Q: What does r²SCAN give for trigonal Y2HfN3 in #164?
A: The energy below which phonons contribute half of the electrical resistivity at 77 K is 19 meV.

Task: estimate the r2SCAN with spin–orbit coupling result for electrons in orthorhombic SrPbO3 in Pnma (remark: The undoped crystal's own electrons and holes change the coefficient by 10 μV/K or more up to 10¹⁸ per cm³ at 900 K, and the second set's often at heavier doping and lower temperature too. Those values hang on the gap, and on giving electrons and holes the same relaxation time. r2SCAN usually makes a gap too narrow).
Answer: peak τ-scaled power factor σS²/τ at 300 K 3.2 ×10¹⁰ W/(m K² s), peak τ-scaled power factor σS²/τ at 600 K 9.2 ×10¹⁰ W/(m K² s) and peak τ-scaled power factor σS²/τ at 900 K 18 ×10¹⁰ W/(m K² s)

Experiment gives SiO2 (amorphous) a band gap of 8.9 eV (approximate).
Task: estimate the GW (G₀W₀@r2SCAN) result for coesite (silicon(IV) oxide).
Answer: calculated VBM–CBM gap 8.97 eV

Task: estimate the r2SCAN+DMFT at 600 K with a fixed double counting result for tetragonal Fe3Al4 in #139.
Answer: minimum of the magnetic-ion character at the VBM and at the CBM (DMFT, 0 if gapless or if the gap is set by a wide band) 0.00 %

Q: What does HSE give for Be4TeS3 in Pmn21?
A: The net magnetization is 0.00 μB per atom.

Task: estimate the r²SCAN result for tetragonal Ta2Nb3In in #123.
Answer: electric field gradient Vzz at Ta 5.08 ×10²¹ V/m², Ta-site field-gradient asymmetry parameter 0.00, magnitude of the Ta quadrupole coupling constant 389 MHz, highest NQR transition frequency for Ta 83.4 MHz, electric field gradient Vzz at In -3.82 ×10²¹ V/m² and In-site field-gradient asymmetry parameter 0.00

Q: What does r²SCAN give for the (11-20) surface of RbKAg2Te2 in P-3m1 (11.8 Å film)?
A: The surface ionization energy is 4.51 eV.

Task: estimate the r2SCAN with spin–orbit coupling result for p-type transport in trigonal disodium hexafluorotitanate in #150 (remark: The holes are so heavy that they may hop rather than move in bands, which the calculation assumes).
Answer: Seebeck coefficient (1e+18 cm⁻³ doping, 300 K) 846 μV/K, Seebeck coefficient (1e+19 cm⁻³ doping, 300 K) 648 μV/K, Seebeck coefficient (1e+20 cm⁻³ doping, 300 K) 449 μV/K and Seebeck coefficient (1e+21 cm⁻³ doping, 300 K) 250 μV/K

Task: estimate the r2SCAN with HSE06 band edges result for a vacant phosphorus site (VP) in gallium monophosphide (remark: further charges may be stable).
Answer: no. of unpaired electrons for defect charge +1 0.00, no. of unpaired electrons for defect charge 0 1, no. of unpaired electrons for defect charge -1 0.00, no. of unpaired electrons for defect charge -2 1 and no. of unpaired electrons for defect charge -3 0.00

Q: What does r2SCAN with HSE06 band edges give for Mn on Hf's site in Li2HfO3 in C2/c (remark: further charges may be stable)?
A: The (+1/0) defect level above the top of the valence band is 0.68 eV, the (+1/0) defect level below the bottom of the conduction band is 5.33 eV, the (-1/-2) defect level above the top of the valence band is 3.96 eV and the (-1/-2) defect level below the bottom of the conduction band is 2.06 eV.

Task: estimate the r²SCAN result for ZrPd2Zn in Pmmn.
Answer: plasma frequency 4.10 eV, Fermi-surface rms average of vF 4.53 ×10⁵ m/s, λ × ρ0 14.6 ×10⁻¹⁶ Ω m², minimum plasma frequency 3.91 eV, largest principal plasma frequency 4.21 eV and product of resistivity and electron mean free path along the most favourable axis 13.7 ×10⁻¹⁶ Ω m²

Task: estimate the r²SCAN result for MnNbRhSe4 in Cm.
Answer: largest spin magnetic moment in an atom-centered sphere 4.22 μB

Task: estimate the r2SCAN+D3(BJ) result for a sheet of MgCdI4 in P2/m (1 layer).
Answer: CBM depth below vacuum 3.85 eV

Q: What does r²SCAN give for ZrAuTl in P63/mmc?
A: The formation energy per atom is -0.28 eV/atom.

In the lab, NdRuSi (P4/nmm) shows a volume of 19.98 Å³/atom (diffraction).
Q: What does r2SCAN+rVV10 give for tetragonal NdRuSi in #129?
A: The V/N is 20.3 Å^3/atom.

Task: estimate the r²SCAN result for hexagonal CaPdPb in #189.
Answer: superconducting gap Δ 0.070 meV, London length λL 64 nm, superconducting coherence length 1000 nm, electronic heat capacity coefficient renormalised by electron-phonon coupling 5.0 mJ/(K² mol of formula units), density of states at the Fermi level for both spins 0.48 per eV per atom and intraband plasma frequency Ωp 3.7 eV

Q: What does r2SCAN+rVV10 give for monoclinic Ba2Rh in #12?
A: The energy cost of exfoliation per unit area (ΔE_exf) is 34.4 meV/Å², the E_exfol/atom is 182 meV/atom, the monolayer density of states at the Fermi level is 1.10 per eV per atom, the work function W of the 2D sheet is 2.43 eV and the geometric thickness of one layer (without vdW radii) is 3.70 angstrom.

Q: What does r2SCAN+U give for orthorhombic MgCoGeO4 in #74?
A: The mean Co spin magnetic moment including the spin polarization it induces is 3 μB.

Q: What does r2SCAN+rVV10 with HSE06 band edges give for hexagonal CuAlO2 (10-10)/AlInAs2 (001) [zincblende (100)]?
A: The valence-band offset (CuAlO2 minus AlInAs2) is -1.56 eV and the conduction-band offset (CuAlO2 minus AlInAs2) is 0.55 eV.

Q: What does r²SCAN give for monoclinic MnIn2Zr2S6 in #12?
A: The energy above the ground-state hull is 40 meV/atom, the cohesion energy is 4.65 eV/atom and the ρ_calc is 4.12 g/cm^3.

Task: estimate the HSE result for oxygen-site carbon paired with zirconium-site calcium (CO–CaZr) in monoclinic zirconium(IV) oxide in #14 (remark: the host may rearrange around C_O–Ca_Zr(+2); the host may rearrange around C_O–Ca_Zr(+1)).
Answer: (+2/+1) defect level above the top of the valence band 3.13 eV and (+2/+1) defect level below the bottom of the conduction band 2.07 eV

Task: estimate the r²SCAN result for triclinic Pd2InF7 in #2.
Answer: formation energy per atom -1.96 eV/atom

Task: estimate the DFT-LDA result for tetragonal AgIn2AsS2 in #119.
Answer: Voigt–Reuss–Hill shear modulus 19.10 GPa, Young's modulus (Voigt–Reuss–Hill average) 52.39 GPa, elastic modulus C11 104.2 GPa, elastic modulus C12 41.59 GPa, elastic modulus C13 59.41 GPa and elastic modulus C33 81.70 GPa

Task: estimate the r2SCAN+rVV10 result for FrBeCl3 in C2/m.
Answer: V/N 28.7 Å^3/atom